Task: estimate the HSE06 result for Sr2MgH6 in P-3m1.
Answer: theoretical least direct gap 4.15 eV and theoretical band gap with spin-orbit coupling 3.72 eV

Task: estimate the r2SCAN+U result for LiCaUBr6 in P-31c.
Answer: theoretical least direct gap 2.53 eV and theoretical band gap with spin-orbit coupling 2.25 eV

Task: estimate the G0W0@PBE result for SrAl2O4 (strontium aluminate) in P2_1 (based on the r2SCAN crystal structure).
Answer: theoretical least direct gap 7.09 eV
As measured, it has an optical gap of 6.5 eV (onset of fundamental absorption in VUV spectra).

Task: estimate the r2SCAN+rVV10 result for HgSe3 in C2.
Answer: theoretical least direct gap 1.27 eV

Task: estimate the HSE06 result for Rb3Y2NpSe6 in C2/m.
Answer: theoretical least direct gap 2.19 eV

Task: estimate the HSE06+D3 result for BaGa2Si2O8 in C2/c.
Answer: theoretical least direct gap 6.10 eV

Task: estimate the HSE06 result for C2H10AlB5N2O10 in Pc.
Answer: theoretical least direct gap 7.20 eV and theoretical band gap with spin-orbit coupling 7.20 eV

Task: estimate the HSE06 result for NaWS4 in P1.
Answer: theoretical least direct gap 2.00 eV and theoretical band gap with spin-orbit coupling 1.92 eV